Computed values

magnesium cadmium zinc sulfide Mg2CdZnS4 in I-42m, No. 121; r²SCAN; isochoric heat capacity CV at T = 50 K 45.6 J/(mol K); isochoric heat capacity CV at T = 100 K 98.4 J/(mol K); isochoric heat capacity CV at T = 200 K 157.6 J/(mol K); isochoric heat capacity CV at T = 298 K 178.4 J/(mol K); isochoric heat capacity CV at T = 600 K 193.6 J/(mol K); isochoric heat capacity CV at T = 1000 K 197.6 J/(mol K)
RuFeScCP in Cmc21, No. 36; PBEsol+DMFT; linear specific heat coefficient γ 6.090 mJ/(mol K²)
intermetallic ZrCu3 in Fm-3m, No. 225; r²SCAN; energy above the convex hull 88 meV/atom; energy of cohesion 4.43 eV/atom; N(EF) 0.68 per eV per atom; bare electronic specific heat coefficient γ 6.40 mJ/(mol K²); density 8.24 g/cm3
intermetallic Ta4Nb5Pt2 in C2/m, No. 12; r²SCAN; energy above the convex hull 77 meV/atom; energy of cohesion 7.14 eV/atom; N(EF) 0.68 per eV per atom; bare electronic specific heat coefficient γ 17.6 mJ/(mol K²); density 13.69 g/cm3; formation energy with SOC -0.293 eV/atom
intermetallic Co3PtNi2 in P3m1, No. 156; PBEsol+DMFT; linear specific heat coefficient γ 97.02 mJ/(mol K²)
Nb3Te4S2 in C2/m, No. 12; r2SCAN+rVV10, quasi-harmonic to first order, at constant pressure, with the electrons' part, if any; Cp(300 K) from r2SCAN 215.1 J/(mol K)
MoSi3 in Pmma; PET-MAD, harmonic, on a structure that the potential relaxed and DFT didn't; MLIP ratio of the top to the bottom of the first phonon gap (1 if gapless) 1; MLIP zero-point energy E_ZPE 54.4 meV/atom; vibrational entropy at 298 K by a learned potential 81.2 J/(mol K)
MnCu3Se2S2 in C2, No. 5; r²SCAN; vibrational contribution to the entropy at 50 K 43.2 J/(mol K); vibrational contribution to the entropy at 100 K 108.0 J/(mol K); vibrational contribution to the entropy at 200 K 212.0 J/(mol K); vibrational contribution to the entropy at 298 K 284.0 J/(mol K); vibrational contribution to the entropy at 600 K 418.4 J/(mol K); vibrational contribution to the entropy at 1000 K 519.2 J/(mol K)
titanium tantalum telluride TiTa2Te4 in C2/m, No. 12, (110) facet, 6.9 Å slab; PBEsol+DMFT; linear specific heat coefficient γ 32.900 mJ/(mol K²)
cesium rubidium copper bromide Cs2RbCu2Br6 in C2/m, No. 12; r2SCAN+rVV10; energy above the convex hull 56 meV/atom; energy of cohesion 3.03 eV/atom; N(EF) 0.41 per eV per atom; bare electronic specific heat coefficient γ 10.7 mJ/(mol K²); density 3.92 g/cm3
Ca3HfZr2As6 in C2/m; r²SCAN; energy above the convex hull 0.0 meV/atom; energy of cohesion 4.82 eV/atom; N(EF) 0.12 per eV per atom; bare electronic specific heat coefficient γ 3.2 mJ/(mol K²); density 5.60 g/cm3; formation energy with SOC -1.391 eV/atom
cesium niobium chloride CsNbCl3 in P63/mmc, No. 194; PBEsol+DMFT; linear specific heat coefficient γ 6.460 mJ/(mol K²)
LaGaGe in I41md; r²SCAN; energy above the convex hull 10 meV/atom; energy of cohesion 4.40 eV/atom; N(EF) 0.31 per eV per atom; bare electronic specific heat coefficient γ 2.19 mJ/(mol K²); density 6.65 g/cm3
BaCu2Se3 in P21/m; r²SCAN; energy above the convex hull 50 meV/atom; energy of cohesion 3.79 eV/atom; N(EF) 0.25 per eV per atom; bare electronic specific heat coefficient γ 3.48 mJ/(mol K²); density 5.83 g/cm3
lanthanum nickel antimonide LaNi4Sb2 in P42/mnm, No. 136; r²SCAN; energy above the convex hull 155 meV/atom; energy of cohesion 4.32 eV/atom; N(EF) 0.80 per eV per atom; bare electronic specific heat coefficient γ 13.30 mJ/(mol K²); density 8.54 g/cm3; formation energy with SOC -0.374 eV/atom
BaPb2BrF5 in P4/nmm; r²SCAN; isochoric heat capacity CV at T = 50 K 81.9 J/(mol K); isochoric heat capacity CV at T = 100 K 144.0 J/(mol K); isochoric heat capacity CV at T = 200 K 194.4 J/(mol K); isochoric heat capacity CV at T = 298 K 209.7 J/(mol K); isochoric heat capacity CV at T = 600 K 220.5 J/(mol K); isochoric heat capacity CV at T = 1000 K 223.2 J/(mol K)
NaInGe2O6 in C2/c; r²SCAN; isochoric heat capacity CV at T = 50 K 32 J/(mol K); isochoric heat capacity CV at T = 100 K 85 J/(mol K); isochoric heat capacity CV at T = 200 K 152 J/(mol K); isochoric heat capacity CV at T = 298 K 187 J/(mol K); isochoric heat capacity CV at T = 600 K 228 J/(mol K); isochoric heat capacity CV at T = 1000 K 241 J/(mol K)
intermetallic CoNi7 in Fm-3m, No. 225; PBEsol+DMFT; linear specific heat coefficient γ 179.20 mJ/(mol K²)
gallium aluminum nitride GaAl2N3 in C222, No. 21; r²SCAN; lowest optical phonon frequency at Γ (imaginary shown as negative) 194.5 cm-1; mean linear thermal expansivity at 300 K 3.136 ×10⁻⁶ K⁻¹; overall Grueneisen parameter (T = 300 K) 0.801; constant-pressure heat capacity (Cp) at 300 K 94.56 J/(mol K); 298.15 K entropy 70.08 J/(mol K)
Bi2Ba2O2Te3 in C2/m, No. 12; r2SCAN+rVV10, quasi-harmonic to first order, at constant pressure, with the electrons' part, if any; Cp(300 K) from r2SCAN 215.1 J/(mol K)
Ni3Al4 with 7 of 24 Ni atoms replaced by Fe; r²SCAN; relative volume of formation -4.96 %; enthalpy of formation -0.514 eV/atom; energy relative to competing phases 0.011 eV/atom
CoAl with 5 of 10 Co atoms replaced by Cu; r²SCAN; relative volume of formation -9.76 %; enthalpy of formation -0.4071 eV/atom; energy relative to competing phases -0.0172 eV/atom
intermetallic TaRu2Al5 in I4/mmm, No. 139, at p = 6 GPa; PBEsol+DMFT; linear specific heat coefficient γ 12.912 mJ/(mol K²)
Ti8GeSb2 in C2/m, No. 12; r²SCAN; energy above the convex hull 85 meV/atom; energy of cohesion 4.64 eV/atom; N(EF) 0.63 per eV per atom; bare electronic specific heat coefficient γ 16.4 mJ/(mol K²); density 6.05 g/cm3; formation energy with SOC -0.419 eV/atom
Rb in I4/mmm, No. 139; r²SCAN; energy above the convex hull 0.0 meV/atom; energy of cohesion 0.75 eV/atom; N(EF) 0.84 per eV per atom; bare electronic specific heat coefficient γ 1.98 mJ/(mol K²); density 1.50 g/cm3; vs measured: Rb (Im-3m): cohesive energy 86 kJ/mol (sublimation enthalpy), Sommerfeld coefficient 2.41 mJ/(mol K²) (low-temperature calorimetry); Rb (body-centered cubic, Im-3m): density 1.532 g/cm³
ScZn2Ga3 in Cmmm; r²SCAN; energy above the convex hull 60 meV/atom; energy of cohesion 2.87 eV/atom; N(EF) 0.30 per eV per atom; bare electronic specific heat coefficient γ 4.20 mJ/(mol K²); density 6.55 g/cm3
titanium platinum tin silicide Ti4Pt4Sn3Si in P-43m, No. 215; GGA-PBEsol; mean linear thermal expansivity at 300 K 7.095 ×10⁻⁶ K⁻¹; overall Grueneisen parameter (T = 300 K) 1.638; constant-pressure heat capacity (Cp) at 300 K 280.8 J/(mol K); 298.15 K entropy 376.2 J/(mol K); ne − no 0.000
TmO2H2Cl in P21/m, No. 11; r2SCAN+rVV10; vibrational contribution to the entropy at 50 K 8.4 J/(mol K); vibrational contribution to the entropy at 100 K 29.4 J/(mol K); vibrational contribution to the entropy at 200 K 70.8 J/(mol K); vibrational contribution to the entropy at 298 K 106.2 J/(mol K); vibrational contribution to the entropy at 600 K 184.2 J/(mol K); vibrational contribution to the entropy at 1000 K 249.0 J/(mol K)
Sr2CuHfS5 in Cmc21; r²SCAN; energy above the convex hull 47 meV/atom; energy of cohesion 4.91 eV/atom; N(EF) 0.33 per eV per atom; bare electronic specific heat coefficient γ 7.02 mJ/(mol K²); density 4.79 g/cm3; formation energy with SOC -1.729 eV/atom
Ba3BiN in P63/mmc; r2SCAN+rVV10; vibrational contribution to the entropy at 50 K 52.5 J/(mol K); vibrational contribution to the entropy at 100 K 111.0 J/(mol K); vibrational contribution to the entropy at 200 K 184.5 J/(mol K); vibrational contribution to the entropy at 298 K 231.0 J/(mol K); vibrational contribution to the entropy at 600 K 316.5 J/(mol K); vibrational contribution to the entropy at 1000 K 379.5 J/(mol K)
intermetallic Mg2Pd4In3 in P-3m1, No. 164; r²SCAN; energy above the convex hull 64 meV/atom; energy of cohesion 3.59 eV/atom; N(EF) 0.33 per eV per atom; bare electronic specific heat coefficient γ 7.11 mJ/(mol K²); density 8.66 g/cm3
ruthenium oxide RuO2 in Pa-3, No. 205; PBEsol+DMFT; linear specific heat coefficient γ 9.435 mJ/(mol K²); vs measured: RuO2 (P42/mnm): Sommerfeld coefficient 5.13 mJ/(mol K²) (from 1.1 to 10 K, from the heat capacity, on a single crystal)